Ir1 Sc1 Si3 [No. 107]; DFT-PBEsol (remark: without LO-TO splitting); maximum zone-center phonon frequency (no LO-TO splitting): 460 cm⁻¹
Al1 Au2 Ti1 [No. 225]; PET-OMAD-S (machine-learned potential) (remark: without LO-TO splitting); maximum zone-center phonon frequency (no LO-TO splitting): 227 cm⁻¹
L10 AuCu [No. 123]; DFT-PBEsol (remark: without LO-TO splitting); maximum zone-center phonon frequency (no LO-TO splitting): 204 cm⁻¹
hexagonal close-packed elemental silver, (0001) biaxial strain, ε_∥ = +1%, ε_⊥ = 0; EAM (force field) (remark: without LO-TO splitting); maximum zone-center phonon frequency (no LO-TO splitting): 165 cm⁻¹
α-elemental tin, +2% uniaxial strain parallel to [111]; GFN1-xTB (tight binding) (remark: without LO-TO splitting); maximum zone-center phonon frequency (no LO-TO splitting): 213 cm⁻¹ [experimental value: Sn (alpha-Sn, diamond structure, Fd-3m): highest zone-centre phonon 197 cm⁻¹ (film, Raman spectroscopy)]
MoB (molybdenum monoboride) [No. 63], with the lattice vectors of NbB; PET-OMAD-S (machine-learned potential) (remark: without LO-TO splitting); maximum zone-center phonon frequency (no LO-TO splitting): 577 cm⁻¹
NaCl-type sodium bromide, under 6 GPa; PET-OMAD-S (machine-learned potential) (remark: without LO-TO splitting); maximum zone-center phonon frequency (no LO-TO splitting): 204 cm⁻¹ [experimental value: NaBr (Fm-3m): highest zone-centre phonon 135 cm⁻¹ (film, far-infrared transmission)]
RuIrGeSi [P4mm]; DFT-PBEsol (remark: without LO-TO splitting); maximum zone-center phonon frequency (no LO-TO splitting): 395 cm⁻¹
B1 Sc3 Sn1 [No. 221]; DFT-PBEsol (remark: without LO-TO splitting); maximum zone-center phonon frequency (no LO-TO splitting): 495 cm⁻¹
Ir2 Ti1 W1 [No. 123]; PET-MAD-S 1.6 (machine-learned potential) (remark: without LO-TO splitting); maximum zone-center phonon frequency (no LO-TO splitting): 270 cm⁻¹
chalcopyrite CuGaSe2 [I-42d]; DFT-PBEsol (remark: without LO-TO splitting); maximum zone-center phonon frequency (no LO-TO splitting): 243 cm⁻¹ [experimental value: highest zone-centre phonon 257 cm⁻¹ (polarised infrared reflectivity)]
Hf2 O5 Rb2 [No. 12]; DFT-r2SCAN (remark: without LO-TO splitting); maximum zone-center phonon frequency (no LO-TO splitting): 795 cm⁻¹